{"compound": "NaTi8O13 (sodium titanium oxide)", "space_group": "P1", "method": "r²SCAN+U", "electric field gradient V_zz at Na [×10²¹ V/m²]": -0.90, "EFG asymmetry parameter η at the Na site": 0.48, "modulus of the sodium nuclear quadrupole coupling e²Qq/h [MHz]": 2.26, "highest pure quadrupole resonance frequency of sodium [MHz]": 1.18}
{"compound": "TiSn2O6 (titanium tin oxide)", "space_group": "P4_2/mnm", "system": "Cl_O center (site 2 of 2), 1 of 24 replaced", "method": "PBEsol+U", "cell spin magnetic moment [Bohr magnetons]": 0.999, "maximum local spin moment [Bohr magnetons]": 0.407}
{"compound": "TiPtCu", "space_group": "I4mm", "method": "DFT-r2SCAN", "DOS(E_F) [per eV per atom]": 0.48}
{"compound": "F-43m CdTe(110) on P-4m2 CdZnTe2(112) [zincblende (110)], fit 2", "method": "r²SCAN+rVV10", "work of separation [J/m^2]": 0.78, "d_min across the interface [angstrom]": 2.64, "potential step due to the interface dipole [eV]": -0.07}
{"compound": "intermetallic YRhIn", "space_group": "Pnma", "method": "DFT-r2SCAN", "electric field gradient V_zz at Y [×10²¹ V/m²]": 3.71, "EFG asymmetry parameter η at the Y site": 0.10, "electric field gradient V_zz at Rh [×10²¹ V/m²]": 8.76, "EFG asymmetry parameter η at the Rh site": 0.54, "electric field gradient V_zz at In [×10²¹ V/m²]": -10.2, "EFG asymmetry parameter η at the In site": 0.30}
{"compound": "Mn3Cr3O8 (manganese chromium oxide)", "space_group": "C2/m", "method": "r²SCAN+U", "rms vibrational amplitude of manganese along a single axis at T = 0 K [angstrom]": 0.040, "rms vibrational amplitude of chromium along a single axis at T = 0 K [angstrom]": 0.036, "rms vibrational amplitude of oxygen along a single axis at T = 0 K [angstrom]": 0.052}
{"compound": "intermetallic La2PtAl", "space_group": "Amm2", "method": "DFT-r2SCAN", "imaginary part of the dielectric constant due to interband transitions at 3 eV": 8.0, "imaginary part of the dielectric constant due to interband transitions at 5 eV": 6.6}
{"compound": "TiRhCu4", "space_group": "F-43m", "system": "Sc substituting for Ti, 1 in 4", "method": "DFT-HSE06", "average DOS within approximately ±0.4 eV of the Fermi level [states/eV per atom]": 0.527}
{"compound": "Y2Tl2SSe3", "space_group": "P3m1", "method": "DFT-r2SCAN", "unit-cell edge length a [angstrom]": 4.121, "c-axis lattice parameter [angstrom]": 15.44, "crystal density [g/cm^3]": 6.257, "mean distance to the closest neighbouring atom [angstrom]": 2.950}
{"compound": "K3AlP2", "space_group": "Ibam", "method": "DFT-PBEsol", "cell volume per atom [Å3/atom]": 28.4, "experiment": "K3AlP2 (P-1): volume = 29.67 Å³/atom (diffraction)"}
{"compound": "Ti2Co3Ir3", "space_group": "Pmmm", "method": "DFT-r2SCAN", "electric field gradient V_zz at Ti [×10²¹ V/m²]": 1.19, "EFG asymmetry parameter η at the Ti site": 0.83, "modulus of the titanium nuclear quadrupole coupling e²Qq/h [MHz]": 7.10, "highest pure quadrupole resonance frequency of titanium [MHz]": 1.41}
{"compound": "TbRhSi3", "space_group": "I4mm", "method": "r²SCAN+SOC", "remark": "The undoped crystal's own electrons and holes change the coefficient by 10 μV/K or more up to 10²¹ per cm³ at 300 K, up to 10²¹ at 600 K and up to 10²¹ at 900 K, and the second set's often at heavier doping and lower temperature too. Those values hang on the overlap, and on giving electrons and holes the same relaxation time. In the DFT code and without spin-orbit coupling, HSE06 gives these bands no gap", "300 K conductivity-to-relaxation-time ratio (undoped) [×10¹⁸ per Ω m s]": 390, "600 K conductivity-to-relaxation-time ratio (undoped) [×10¹⁸ per Ω m s]": 390, "900 K conductivity-to-relaxation-time ratio (undoped) [×10¹⁸ per Ω m s]": 400}